Computed values

DFT-r2SCAN gives the Lu-vacancy pair (Lu_Hf–V_O) in monoclinic HfO₂ (remark: at or just beyond a band edge in HSE06) an E(-2/-3) - E_VBM of 4.95 eV. DFT-r2SCAN gives Zr2PdGe2 (C2/m) a reflectance at 450 nm of 45 %, a reflectance at 550 nm of 50 %, a reflectance at 633 nm of 51 % and a reflectance at 650 nm of 51 %. DFT-r2SCAN gives Sc₅Zr (P-62m) a net spin moment of 0.06 Bohr magnetons per atom. HSE06+D3 gives BiOF (R-3m) an average volume per atom of 15.3 Å3/atom. In experiments on BiOF (P4/nmm), the volume is 14.66 Å³/atom (diffraction). r²SCAN with HSE06 band edges predicts that Cl incorporated on the S sublattice (Cl_S) in In₂S₃ (I4₁/amd) (site 16h at 0 0.01 0.08) (remark: further charges may be stable) has an E(+1/0) - E_VBM of 1.85 eV and an E_CBM - E(+1/0) of 0.02 eV. DFT-r2SCAN predicts that AlB₈ (R-3m) has a net spin moment of 0.00 Bohr magnetons per atom. DFT-r2SCAN predicts that HfFe₆Al₆ (Immm) has a DOS at E_F with SOC of 0.42 per eV per atom and a cohesive energy per atom with spin-orbit coupling (SOC) of 4.58 eV atom⁻¹. r²SCAN + SOC gives conduction electrons in Ti(IO₃)₄ (P-1) a S at carrier concentration 1e+18 cm⁻³ and T = 600 K of -623 μV K⁻¹, a S at carrier concentration 1e+19 cm⁻³ and T = 600 K of -426 μV K⁻¹, a S at carrier concentration 1e+20 cm⁻³ and T = 600 K of -241 μV K⁻¹ and a S at carrier concentration 1e+21 cm⁻³ and T = 600 K of -108 μV K⁻¹. DFT-HSE06 predicts that Mg₂Cr₃O₈ (P6₃mc) has a formation enthalpy of -2.20 eV atom⁻¹. DFT-r2SCAN gives ordered Ba₀.₂₅Sr₀.₃₇₅Ca₀.₃₇₅ (Pmmm) a bulk modulus B_0 of 12 GPa. DFT-r2SCAN predicts that Pd₆Cu₅Au (Cmmm) has a DOS at E_F with SOC of 0.55 per eV per atom. r²SCAN+rVV10 predicts that Cd₂SbP₂I (C2/c) has a conduction-band effective mass at 17° from [10−1] of 1.0 m₀ and an effective electron mass m*_e (⊥ to that direction) of 0.29 m₀. DFT-r2SCAN predicts that chalcopyrite CaGeN₂ has an electric field gradient V_zz at Ca of 5.38 ×10²¹ V/m², an asymmetry parameter η of the Ca EFG tensor of 0.00, an abs(C_Q) for Ca of 5.31 MHz, a highest-frequency Ca NQR line of 1.14 MHz, an electric field gradient V_zz at Ge of 5.08 ×10²¹ V/m² and an asymmetry parameter η of the Ge EFG tensor of 0.00. HISS predicts that MoRu3Co2 (P-6m2) (remark: doubtful) has a lowest zone-center optical phonon frequency (negative if imaginary) of 57.88 1/cm. DFT-r2SCAN gives Ni₂PdSe₄ (Fd-3m) a wavelength of the reflectance dip of 480 nm and a dip reflectance of 48 %. DFT-HSE06 gives TlYHgS₃ (Cmcm) a calculated minimum direct energy gap of 2.60 eV, a calculated band gap including spin-orbit coupling of 2.10 eV and a calculated smallest direct gap including spin–orbit coupling (SOC) of 2.51 eV. r²SCAN with HSE06 band edges predicts that the S self-interstitial (Sᵢ) in tetragonal chalcocite (Cu₂S) (in the growth that favours it most) has a formation energy in the +2 charge state with the Fermi level at the valence band maximum of 2.84 eV, a formation energy in the 0 charge state with the Fermi level at the valence band maximum of 2.01 eV, a formation energy in the -1 charge state with the Fermi level at the valence band maximum of 4.25 eV and a formation energy in the -2 charge state with the Fermi level at the valence band maximum of 5.69 eV. DFT-r2SCAN gives SrAgPdF₆ (P-31c) (remark: has imaginary modes; may be too low, without LO-TO splitting) an ω_max of 448 1/cm. DFT-r2SCAN gives BaAg₂F₈ (I422) an average electron effective mass of 9.10 m₀. DFT-r2SCAN predicts that CuNiRhS4 (Imma) has a S 3p electron count per atom (filled states) of 4.5 and a DOS-weighted average of E − E_F over occupied S 3p states of -4.00 eV. DFT-r2SCAN gives Mg₂Pd₄Sn₃ (C2/m) a DOS at E_F with SOC of 0.34 per eV per atom. r²SCAN+rVV10 predicts that Zn2AlSb(OH)12 (P-3) has a density of states effective mass for electrons of 0.49 m₀, an effective conduction band density of states (300 K) of 8.7e+18 cm^-3, a gap to the next-higher conduction band of 1.69 eV, a m_h of 2.5 m₀, a density-of-states mass m_d* for holes of 5.7 m₀ and an effective density of states in the valence band at 300 K of 3.4e+20 cm^-3. DFT-r2SCAN predicts that Hf₂W (C2/m) has an average volume per atom of 19.8 Å3/atom. DFT-r2SCAN gives YZrGa₆ (P4/mmm) an interband ε_2 at 0.5 eV of 131, an interband ε_2 at 0.75 eV of 47, an interband ε_2 at 1 eV of 27, an interband ε_2 at 1.25 eV of 18, an interband ε_2 at 1.5 eV of 20 and an interband ε_2 at 2 eV of 30. r²SCAN+rVV10 gives KCuTe (P-6m2) a calculated minimum direct energy gap of 1.10 eV and a calculated band gap including spin-orbit coupling of 0.85 eV. r²SCAN+U gives Sr2Pb2GdCu3O8 (P4/mmm) an abs(m_spin) on Gd (SOC) of 6.86 μ_B. DFT-r2SCAN gives MgCd₂Se₂S (Cmc2₁) a refractive index for light polarized along the a axis of 2.286, an index of refraction for b-polarized light of 2.286 and a n (E ∥ c) of 2.303. r²SCAN+rVV10 with HSE06 band edges predicts that F on Se's site in SiSe2 (I-42d) has an emission FWHM at 300 K for electron capture in charge state +1 of 0.49 eV. r²SCAN with HSE06 band edges gives Mg incorporated on the Ga sublattice (Mg_Ga) in defect chalcopyrite ZnGa₂S₄ (site 2b at 0 0 0.5, in the growth that favours it most) (remark: further charges may be stable) a formation energy for E_F in the middle of the band gap of 0.44 eV. DFT-r2SCAN predicts that Hf3Zr3CoGa2 (P-62m) has a DOS at E_F with SOC of 1.02 per eV per atom. DFT-r2SCAN predicts that a (001)-oriented NiPt surface (I4₁/amd) (NiPt termination above NiPt) has a workfunction of 5.32 eV. DFT-r2SCAN gives Rb₂ThF₆ (P-62m) a longitudinal e_max of 0.20 C/m2, a piezoelectric coefficient d_33 maximized over crystal orientation of 6.0 pC/N, a maximum shear piezoelectric response d_shear of 12.0 pC/N, an absolute hydrostatic piezoelectric constant d_h of 0.0 pC/N, a maximum longitudinal piezoelectric voltage coefficient g_33* of 110 mV m/N and a largest squared thickness coupling factor of 1.1 %.